r2SCAN with HSE06 band edges run on tetragonal MoMgSr₂O₆, vacancy on the molybdenum sublattice (remark: further charges may be stable) finished: trap level E_t − E_v (4+/3+) = 0.55 eV, trap depth E_c − E_t (4+/3+) = 2.99 eV, trap level E_t − E_v (3+/2+) = 1.05 eV, trap depth E_c − E_t (3+/2+) = 2.49 eV, trap level E_t − E_v (2+/2-) = 2.07 eV, trap depth E_c − E_t (2+/2-) = 1.47 eV
r²SCAN run on Ba9In4N in P-1, neutral In vacancy, 28-atom cell finished: density of states within about 0.4 eV of the Fermi energy = 0.943 states/eV per atom
HSE06+D3 run on SiI3 in Pnma finished: theoretical E_g (direct) = 3.69 eV, theoretical band gap in the presence of spin-orbit coupling = 3.47 eV, density ρ = 4.34 g cm⁻³, formation energy with respect to competing phases = -10 meV/atom
r2SCAN+U run on Fe₈Mn₃ZnO₁₆ in No. 160 finished: saturation magnetization = 0.94 T
r²SCAN run on InScAg₂S₄ in No. 82 finished: Ag-projected mean phonon frequency = 64 cm-1, Sc-projected mean phonon frequency = 226 cm-1, In-projected mean phonon frequency = 121 cm-1, S-projected mean phonon frequency = 239 cm-1
r2SCAN+rVV10 run on CrSeS in No. 186 finished: average QTAIM charge of Cr = 1.22 e, average QTAIM charge of Se = -0.50 e, average QTAIM charge of S = -0.71 e
r²SCAN run on Hg₂K₂F₇ in No. 65 finished: magnetization M = 0.09 μB/atom
r²SCAN run on V₂ScNaO₇ in No. 5 finished: average Bader volume of Na = 8.9 Å3, average Bader volume of Sc = 8.6 Å3, average Bader volume of V = 7.5 Å3, average Bader volume of O = 16.7 Å3
r²SCAN run on Co₆CaAs₄ in No. 187 finished: partial DOS of Ca 3d states at E_F per eV and Ca atom = 0.13, partial DOS of Co 3d states at E_F per eV and Co atom = 0.65, partial DOS of As 4s states at E_F per eV and As atom = 0.018, partial DOS of As 4p states at E_F per eV and As atom = 0.21
HSE06 with spin–orbit coupling run on MgCu₂SiSe₂S₂ in No. 42, conduction-band electrons finished: 300 K Seebeck coefficient when doped to 1e+18 carriers per cubic centimeter = -311 μV K⁻¹, 300 K Seebeck coefficient when doped to 1e+19 carriers per cubic centimeter = -134 μV K⁻¹, 300 K Seebeck coefficient when doped to 1e+20 carriers per cubic centimeter = -37 μV K⁻¹
r2SCAN+rVV10 run on Ag₃PS₄(100) (Pmn2₁) on ZrO₂(101) (P4₂/nmc), lattice match 2 finished: W_sep = 0.600 J/m², minimum interfacial distance = 2.15 Å, interface dipole = -0.140 eV
HSE06 run on Ni₂SiO₄ in No. 62 finished: theoretical bandgap energy = 5.12 eV
r2SCAN+U+rVV10 run on Mo₂KO₂Cl₇ in No. 15 finished: N_v at 300 K = 5.1e+20 per cm³, energy offset ΔE to the next same-spin valence band = 0.00 eV, E_VBM − E_VBM(opposite spin) = 0.47 eV
r²SCAN run on Sr2BiInO6 in P21/c finished: 6s-projected electron count per Bi site in the occupied bands = 1.0, DOS-weighted average of E − E_VBM over occupied Bi 6s states = -8.32 eV, 6p-projected electron count per Bi site in the occupied bands = 1.1, DOS-weighted average of E − E_VBM over occupied Bi 6p states = -3.55 eV, 5s-projected electron count per In site in the occupied bands = 0.6, DOS-weighted average of E − E_VBM over occupied In 5s states = -4.89 eV
r2SCAN+rVV10 run on Nb3SeI6Br in P3m1 finished: EFG tensor eigenvalue V_zz for Nb = -7.68 ×10²¹ V/m², EFG asymmetry parameter η at the Nb site = 0.00, absolute value of the nuclear quadrupole coupling constant of niobium = 59.4 MHz, highest NQR transition frequency for Nb = 9.90 MHz, EFG tensor eigenvalue V_zz for Se = -3.02 ×10²¹ V/m², EFG asymmetry parameter η at the Se site = 0.00
r²SCAN run on Ga₆YLa in No. 187 finished: 5d-projected electron count per La site in the occupied bands = 2.4, normalized first moment of the occupied La 5d projected density of states about E_F = -2.41 eV, 4f-projected electron count per La site in the occupied bands = 0.2, normalized first moment of the occupied La 4f projected density of states about E_F = -1.51 eV, 4d-projected electron count per Y site in the occupied bands = 2.1, normalized first moment of the occupied Y 4d projected density of states about E_F = -2.23 eV
r2SCAN+rVV10 run on GaSbP (P content 11.1%) in No. 216, random-alloy phase finished: formation energy per atom = -0.22 eV atom⁻¹
MS2 run on SnGe₄ in No. 160 finished: density of states within about 0.2 eV of the Fermi energy = 0.036 states/eV per atom
HSE06+D3 run on Sb₂SeS₂ in No. 8, non-spin-polarized finished: volume per atom = 24.2 Å³/atom
LDA run on antiperovskite Ba3SnO in Pm-3m finished: formation energy per atom = -1.75 eV atom⁻¹
GW (G₀W₀@r2SCAN) run on rock-salt BaSe in Fm-3m finished: theoretical E_g (direct) = 3.80 eV, Z(VBM) = 0.78, Z factor at the conduction band edge = 0.82, theoretical band gap in the presence of spin-orbit coupling = 3.45 eV, theoretical min. direct gap (incl. SOC) = 3.65 eV [measured: smallest direct gap = 3.66 eV (NaCl structure, 2 K, at X), band gap = 3.6 eV]
r²SCAN run on AlGaO₃ in No. 33, small hole polaron finished: E_ST = 1.29 eV, energy level above the valence band maximum = 2.80 eV, lattice distortion energy = 1.51 eV, hopping barrier = 0.44 eV
PBEsol run on bcc V finished: electrical resistivity at 300 K = 24.2 micro-ohm cm [measured: resistivity = 20 μΩ cm (bcc, 298 K)]
r²SCAN run on hawleyite (CdS), (111) plane strained biaxially by +2% finished: energy difference ΔE with respect to the unstrained lattice = 5.729 meV/atom, avg. in-plane stress (+ = tension) = 1.944 GPa